Computed values

rubidium silver selenide RbAg<sub>3</sub>Se<sub>2</sub> in #12; r²SCAN+rVV10; volume: 24 Å3/atom; vs experimental value: volume = 24.75 Å³/atom (diffraction)